orthorhombic Rb2PtSe2 (Immm, orthorhombic) ((100) in-plane biaxial strain of +3.6%) was studied in r2SCAN, where its min. optical phonon freq. at Γ (imag. as negative) equals 45.02 1/cm, its ε∞ (isotropic average) equals 5.177 and its polarization-averaged long-wavelength refractive index equals 2.275.
Within r2SCAN, rhombohedral KSr3IrO6 (R-3c, rhombohedral) is found to have an electron DOS effective mass of 11 mₑ, an effective DOS Nc (T = 300 K) of 9.2e+20 cm^-3, an energy separation to the next conduction band of the same spin of 0.00 eV, a hole eff. mass of 2.3 mₑ, a m*_DOS,h of 2.2 mₑ and a valence band effective density of states Nv at 300 K of 8e+19 cm^-3.
tetragonal Cs2NbF4 (I4/mmm, tetragonal) was studied in PET-MAD-S 1.6 (machine-learned potential), where its ΔEf equals -2.54 eV/atom.
Within r2SCAN+rVV10, Im-3m W(110) on Fd-3m TiW(110) [bcc (110)] is found to have a W_sep of 6.94 J m-2, a d_min (film–substrate) of 2.72 Å and a contact potential difference V_CPD of 0.31 eV.
rhombohedral KAlO2 (R-3m, rhombohedral) was studied in r2SCAN, where its ΔEf equals -2.60 eV/atom. In the lab, KAlO2 (Pbca) shows a formation enthalpy of -1141 kJ/mol (298 K).
Within HSE06, tetragonal MgCl2 (P42/mnm, tetragonal) is found to have a calculated bandgap energy of 6.08 eV. Measurements on MgCl2 (R-3m) find a band gap of 9.2 eV.
Within r2SCAN, cubic Rb2CaNpO6 (Fm-3m, cubic) is found to have a bare Drude plasma energy of 1.02 eV, an energy of the lowest-lying plasmon of 0.86 eV, a spectral width of the transmission window above the plasmon of 0.85 eV, a solar absorptance of an opaque sample of 82 %, a T_vis of a 10 nm film of 85 % and an average interband dielectric loss factor ε″ over the 800–2500 nm band of 0.80.
trigonal ordered Cd0.5Zn0.5O (P3m1, trigonal) was studied in HSE06, where its calculated bandgap energy equals 1.49 eV.
Within r2SCAN, Mo15Se19 (R-3c) is found to have a product of resistivity and electron mean free path along the least favourable axis of 174 ×10⁻¹⁶ Ω m².
Within r2SCAN, CaHfN2 (R-3m) is found to have an ion-clamped dielectric constant of 8.10, a lattice contribution to the static dielectric constant of 54.8, a RI of 2.85, a birefringence of 0.262, a sub-gap reflectivity R of 0.230 and an electronic contribution to the polarizability of 8.72 Å³ per formula unit.
Within r2SCAN, tetragonal RuIr3 (I4/mmm, tetragonal) is found to have a rigidity modulus of 247 GPa, a modulus of elasticity of 606 GPa, a Poisson's coefficient ν of 0.23, a density ρ of 20.1 g/cm3, a bulk modulus under hydrostatic loading of 370 GPa and a universal anisotropy index A^U of 0.20. Experimentally, Ir0.75Ru0.25 (alloy, Fm-3m) has a bulk modulus of 332 GPa (X-ray diffraction in a diamond anvil cell).
monoclinic K2Li2USe4 (C2/m, monoclinic) was studied in r2SCAN+rVV10, where its cell volume per atom equals 25.9 A^3/atom.
LaPtSn (P-6m2) (-2.4% biaxial strain in the (11-20) plane) was studied in PBEsol, where its min. optical phonon freq. at Γ (imag. as negative) equals 83.47 1/cm.
Ru7IrO16 (Immm) was studied in r2SCAN, where its centroid of the Ru-projected phonon DOS equals 254 1/cm, its centroid of the Ir-projected phonon DOS equals 204 1/cm and its centroid of the O-projected phonon DOS equals 500 1/cm.
tetragonal Rb2FeIF6 (I4/mmm, tetragonal) was studied in r2SCAN+U, where its mean-field transition temperature TMF equals 31 K, its Weiss temperature θW equals -33 K and its magnon bandwidth equals 3.3 meV.
Within PBEsol, Y3CoTe (P21/m) is found to have a cell volume per atom of 24.8 A^3/atom.
rock-salt LaTe (Fm-3m) was studied in PBEsol, where its Hill-averaged Poisson ratio equals 0.335, its polycrystalline longitudinal sound velocity equals 3.740 km s⁻¹, its S-wave velocity of the polycrystalline material equals 1.863 km s⁻¹ and its θD from the mean sound velocity equals 194.1 K. As measured, it has a Debye temperature of 175 K (calorimetric, low-temperature specific heat).
orthorhombic Mg3Zn2Ga9 (Immm, orthorhombic) was studied in r2SCAN, where its ε″ (interband, 0.5 eV) equals 160, its ε″ (interband, 0.75 eV) equals 75, its ε″ (interband, 1 eV) equals 55, its ε″ (interband, 1.25 eV) equals 49, its ε″ (interband, 1.5 eV) equals 47 and its ε″ (interband, 2 eV) equals 39.
Within r2SCAN, orthorhombic MgGeP2 (Amm2, orthorhombic) is found to have a mean density of states in a window of roughly ±0.4 eV centred on EF of 0.179 states/eV per atom and an energy relative to the I-42d ordering of 130.1 meV atom⁻¹.
Within r2SCAN with HSE06 band edges, a fluorine dopant on an oxygen site in orthorhombic SbP5O14 (Pnma, orthorhombic) (4c position, (x, y, z) = (0.47, 0.25, 0.17)) (remark: further charges may be stable) is found to have an ε(+1/-1) − Ev of 3.79 eV and an Ec − ε(+1/-1) of 2.54 eV.
Within r2SCAN, amorphous Fe82P13Zr5 (remark: a learned potential made the glass) is found to have a harmonic vibrational heat capacity per unit mass at 100 K of 0.243 J/(g K), a harmonic vibrational heat capacity per unit mass at 150 K of 0.331 J/(g K), a harmonic vibrational heat capacity per unit mass at 200 K of 0.378 J/(g K), a harmonic vibrational heat capacity per unit mass at 250 K of 0.404 J/(g K), a harmonic vibrational heat capacity per unit mass at 300 K of 0.420 J/(g K) and a harmonic vibrational heat capacity per unit mass at 400 K of 0.436 J/(g K).
Within r2SCAN shifted to the HSE06 gap, hexagonal TlScS2 (P63/mmc, hexagonal) is found to have a calculated excess of the optical onset over the energy gap of 1.79 eV, a direct optical absorption onset E_onset at 10 μm⁻¹ of 3.49 eV, an α at 589 nm (direct transitions only) of 0.00 per μm and an ideal solar cell efficiency for a 0.5 μm thick absorber with direct absorption only of 1.4 %.
A vacancy on the lithium sublattice in monoclinic Li5TaO5 (C2/m, monoclinic) (Wyck. 2a, frac. coords. 0 0 0) was studied in HSE06, where its ε(0/-1) − Ev equals 0.84 eV and its Ec − ε(0/-1) equals 4.53 eV.
rhombohedral Ba3Cu3Si2 (R-3m, rhombohedral) was studied in r2SCAN, where its product of resistivity and electron mean free path along the least favourable axis equals 28.7 ×10⁻¹⁶ Ω m².
Within HSE06 + spin-orbit coupling, electron carriers in tetragonal Cu2MgSnSe4 (P-42m, tetragonal) is found to have a maximum power factor per unit relaxation time (PF/τ) at 300 K of 2.0 ×10¹⁰ W/(m K² s), a maximum power factor per unit relaxation time (PF/τ) at 600 K of 7.0 ×10¹⁰ W/(m K² s) and a maximum power factor per unit relaxation time (PF/τ) at 900 K of 14 ×10¹⁰ W/(m K² s).
Within DD-RSH-CAM, a vacancy on the sodium sublattice in Na2MgSi5O12 clinopyroxene (Wyck. 2e, frac. coords [0, 0.05, 0.25]) (remark: further charges may be stable) is found to have an ε(0/-1) − Ev of 2.61 eV and an Ec − ε(0/-1) of 6.83 eV.
orthorhombic SrLaAgSe3 (Cmcm, orthorhombic) was studied in r2SCAN (remark: without LO-TO splitting), where its highest optical phonon frequency at Γ equals 175 1/cm.
orthorhombic ZrRhPtPd (Pmmm, orthorhombic) was studied in PBEsol, where its min. optical phonon freq. at Γ (imag. as negative) equals 132.8 1/cm, its electron-phonon coupling strength λ equals 0.279 and its electronic mean free path at T = 300 K equals 8.224 nm.
FeSb(P2O7)2 (Pna21) was studied in r2SCAN+U, where its rigidity modulus equals 57 GPa and its modulus of elasticity equals 131 GPa.
Carbon vacancy diffusion in tetragonal CeC2 (path: the easiest that leads in all three directions) was studied in r2SCAN on a learned potential's paths, where its migration barrier Em for 3D percolation equals 2.29 eV.
Within r2SCAN, tetragonal Ba3Rh4Si16 (I4/mmm, tetragonal) is found to have a bare Drude plasma energy of 3.48 eV, a lowest principal unscreened plasma frequency of 2.51 eV, an energy of the lowest-lying plasmon of 14.90 eV, a plasmonic FOM (−Re ε/Im ε) at 633 nm of 0.07, a solar absorptance of an opaque sample of 41 % and a T_vis of a 10 nm film of 28 %.
Within r2SCAN+rVV10, the 121Sb Mössbauer spectrum of Ba6SbS4 (Cmcm) is found to have a chemical isomer shift of antimony with respect to InSb of 1.04 mm/s, a Mössbauer quadrupole coupling of antimony of 5.80 mm/s, an electric field gradient Vzz at Sb of -13.2 ×10²¹ V/m² and a quadrupole asymmetry parameter for antimony of 0.43.